Calculated properties

Calculations on CsAuS (space group #63) with G0W0@r²SCAN (with r²SCAN's spin-orbit coupling added) yield a calculated direct bandgap Eg,dir (G0W0 with SOC) of 3.50 eV and a calculated Eg,dir − Eg (G0W0+SOC) of 0.24 eV.
With r²SCAN+rVV10, we obtain for the point defect Sb_Te in KLiTe (space group #129) a full width at half maximum of the defect emission at room temperature of 0.38 eV and a Huang-Rhys factor of the defect of 15.2.
With r2SCAN, we obtain for Cs3GaWO6 (space group P2) an electronic part of the relative permittivity (εel) of 2.80, a min. optical phonon freq. (Γ point) of 18 1/cm and a highest phonon frequency at Γ with the non-analytical term correction of 940 1/cm.
With PBE, we obtain for the neutral point defect Cd_Sn (site 1 of 2) in Cu2Cd3Sn3O8 (space group #5) (vs. pure elements, 32 atoms/cell) (remark: doubtful: it includes the strain energy of another functional's geometry) a defect formation enthalpy ΔHf of 1.37 eV.
Calculations on InAsAlP3 (space group #156) with RPBE (remark: doubtful) yield an average DOS within approximately ±0.2 eV of the Fermi level of 0.158 states/eV per atom.
With r²SCAN+rVV10, we obtain for NaAu2AsP2 (space group C2/c) a volume of 20.2 Å³/atom.
Calculations on Ni2MnF6 (space group #136) with PBE+U yield a formation energy from the elements of -2.56 eV/atom.
Calculations on CaSbS2I (space group #12) with rev-vdW-DF2 yield a formation energy from the elements of -1.11 eV/atom.
Calculations on LuHfAs2 (space group #115) (spin-unpolarized) with r2SCAN yield a density of 7.27 g cm⁻³, a cohesive energy of 4.91 eV/atom and a total density of states (TDOS) at EF of 0.58 per eV per atom.
Calculations on SnWO4 (space group #13) with r2SCAN yield a volume of 15.6 Å³/atom. Experimentally, SnWO4 (Pnna) has a volume of 13.65 Å³/atom (diffraction).
With r²SCAN+U, we obtain for RbNiO2 (space group #12) a total magnetic moment per atom of 0.00 μB per atom.
With PBE, we obtain for FeO (space group P4/nmm) a volume of 9.8 Å³/atom. As measured, FeO (R-3m) has a volume of 10.05 Å³/atom (10 K, diffraction).
Calculations on GeO2 (space group #141) with PBE yield a lowest zone-center optical phonon frequency (negative if imaginary) of 180.4 1/cm, a mean clamped-ion dielectric constant of 4.151, a long-wavelength index of refraction (isotropic average) of 2.037 and a birefringence (ne − no) of 0.010. Measurements on GeO2 (P42/mnm) find an electronic permittivity of 4.1 (in the basal plane). Measurements on GeO2 (hexagonal, P3121) find a size of the birefringence of 0.04. Measurements on GeO2 (quartz, P3121) find a refractive index of 1.735.
Calculations on Mg4S5O18 (space group #2) with r²SCAN+rVV10 yield a formation energy from the elements of -2.02 eV/atom.
With HSEsol, we obtain for Cu2BH3S4 (space group #8) a calculated bandgap of 3.01 eV.
With r²SCAN, we obtain for GaSe:Ag ([Ag] = 10^15.3 cm⁻³, growth temperature 600 °C, anion share 1) an acceptor level EA of 0.401 eV, a decimal logarithm of the compensation charge density in cm⁻³ of 14.61, a log₁₀ solid solubility (cm⁻³) of 15.98 and a chemical potential excess over saturation of -0.124 eV.
Calculations on NaZnP (space group #160) with r²SCAN+rVV10 yield a density of 3.04 g cm⁻³ and a cohesive energy of 2.59 eV/atom.
With r2SCAN, we obtain for the KNb2S4(010) surface (space group #25) an E_vac − EF of 1.13 eV.
Calculations on MnB2O4 (space group #15) (double counting: following, kelvin: 600) with PBEsol+DMFT at 600 K, paramagnetic yield a calculated energy gap of the paramagnetic state from dynamical mean-field theory of 5.8 eV, a maximum persistent local magnetic moment along one axis in the paramagnetic state (DMFT) of 4.9 μ_B and a largest DMFT instantaneous local moment m_inst along the spin quantisation axis of 4.89 μ_B.
Calculations on NaCo2Mo2O10H3 (space group #12) with r²SCAN+U yield a density of 4.07 g cm⁻³.
Calculations on TiVC2 (space group P4/mmm) with PBEsol yield a Debye temperature from elastic constants of 984.2 K.
With r²SCAN+U ΔSCF, scaled to measurement, we obtain for Sr3P6O6N8 (space group #147) an estimated E_abs (Eu²⁺, lowest 4f→5d) of 2.82 eV.
Calculations on Ti3NiBe3Si2 (space group #189) with a learned potential, which relaxed it where DFT didn't yield a V (MLIP-relaxed) of 12.31 Å³/atom, a formation energy (MLIP relaxation, no DFT) of -0.490 eV/atom and a MLIP hull distance at the MLIP-optimized geometry of 60 meV per atom.
Calculations on a solid solution of 47 mol% GaAs in InAs, Zn-doped at a level of 10^16.6 cm⁻³, after growth at 500 °C with anion share 1 with r²SCAN yield a log10 of the p-type carrier density in 1/cm³ of 16.62, an acceptor level EA of 0.0188 eV, a log₁₀ solid solubility (cm⁻³) of 19.42 and a chemical potential excess over saturation of -0.604 eV.